Simulation summary

Formula  Space group  observed  Functional  Remark  Result
tetragonal LiY$_{5}$S$_{8}$  I-4  -  r²SCAN  -  calculated least direct gap 2.40 eV
NaPmSe2  R-3m  -  r2SCAN+rVV10  4f levels left out  calculated least direct gap 2.87 eV
orthorhombic lead monoxide  P2$_{1}$2$_{1}$2$_{1}$  PbO (P4/nmm): smallest direct gap 2.84 eV (300 K, optical absorption); PbO (phase not stated): band gap 2.8 eV  r²SCAN  -  calculated least direct gap 2.49 eV; calculated band gap with spin-orbit coupling 2.11 eV
Rb2LaCeSe4  P2/m  -  HSE  -  calculated least direct gap 3.01 eV
RbCrP2Se3S4  C2  -  HSE  -  calculated least direct gap 2.82 eV
rhombohedral AlSiCN  R3m  -  r²SCAN  -  calculated least direct gap 2.91 eV
rhombohedral LiAc$_{2}$TaS$_{6}$  R-3  -  HSE  -  calculated least direct gap 1.79 eV; calculated band gap with spin-orbit coupling 1.70 eV; calculated least direct gap with spin-orbit coupling 1.75 eV
triclinic Cs$_{2}$SiO$_{2}$(OH)$_{2}$  P-1  -  HSE  -  calculated least direct gap 5.64 eV